First-principles data

Within r2SCAN+SOC, hole carriers in orthorhombic SrNbO2N (space group Ima2) (remark: The undoped crystal's own electrons and holes change the coefficient by 10 μV/K or more up to 10¹⁹ per cm³ at 900 K, and the second set's often at heavier doping and lower temperature too. Those values hang on the gap, and on giving electrons and holes the same relaxation time. r2SCAN usually makes a gap too narrow. HSE06 gives these bands a gap of 1.37 eV) is found to have a 600 K Seebeck coefficient when doped to 1e+18 carriers per cubic centimeter of 651 uV/K, a 600 K Seebeck coefficient when doped to 1e+19 carriers per cubic centimeter of 455 uV/K, a 600 K Seebeck coefficient when doped to 1e+20 carriers per cubic centimeter of 258 uV/K and a 600 K Seebeck coefficient when doped to 1e+21 carriers per cubic centimeter of 79 uV/K. Within DFT (r2SCAN), Mg8Sn4Bi (space group Pm-3m) is found to have a cell volume per atom of 26 Å^3/atom. orthorhombic Ca5Al2Sb6 (space group Pbam) (temperature: 300) was studied in hybrid DFT (HSE06), where its lattice part of the thermal conductivity parallel to c at 300 K (Boltzmann transport theory, HSE06 hybrid DFT) equals 2.43 W/mK. Measurements on Ca5Al2Sb6 (Pbam) find a thermal conductivity of 1.5 W/(m K) (polycrystal, 305 K, less the electrons' part). monoclinic Rb2CuAmCl6 (space group C2/m) was studied in hybrid DFT (HSE06), where its calculated direct band gap equals 1.12 eV.